Calculated properties

tetragonal WBaO₄; PBE+D3; bulk modulus B: 60 GPa [experiment: bulk modulus 52 GPa (scheelite, 300 K, powder x-ray diffraction under pressure)]
tetragonal AlBiSeCl₄ (space group I-4); r2SCAN+rVV10; bulk modulus B: 18 GPa
orthorhombic FeMn₃ (space group Immm); r2SCAN; bulk modulus B: 91 GPa
monoclinic AgGe₃S₈F₄₈ (space group C2/m); r2SCAN+rVV10; bulk modulus B: 18 GPa
Ni4Nb2O9 (space group Pbcn); PBEsol; bulk modulus B: 183 GPa
Ti2FeCo2IrAl2 (space group P-4m2); r2SCAN; bulk modulus B: 184 GPa
monoclinic PtNi₃Nb₂ (space group C2); r2SCAN; bulk modulus B: 226 GPa
C7H14O2Cl2 (space group P1); r2SCAN+rVV10; bulk modulus B: 15 GPa
Ca2IrPdSn4 (space group Amm2); r2SCAN; bulk modulus B: 72 GPa
monoclinic Cu₂YTe₃ (space group C2/m); r2SCAN; bulk modulus B: 35 GPa
hexagonal Zr₅CP₃ (space group P6₃/mcm); r2SCAN; bulk modulus B: 160 GPa
triclinic MgY₃La₂ (space group P-1); r2SCAN; bulk modulus B: 33 GPa
tetragonal GaK₂H₅ (space group P4/mmm); LDA; bulk modulus B: 25 GPa
triclinic V₂P₃O₁₁ (space group P-1); r2SCAN+U; bulk modulus B: 87 GPa
trigonal HfSc₂N₃ (space group P-3m1); r2SCAN; bulk modulus B: 232 GPa
monoclinic Sn₃IrY₃ (space group C2/m); r2SCAN; bulk modulus B: 85 GPa